Formula & Space group & Method & Energy of formation [eV/atom] & expt. \\
\hline
Bi$_{8}$Se$_{9}$ & No. 166 & r²SCAN+rVV10 & -0.38 & formation enthalpy = -500 kJ/mol (powder, 298 K, EMF of concentration cells) \\
F$_{7}$Li$_{4}$Ti & No. 44 & r²SCAN+U & -3.33 & - \\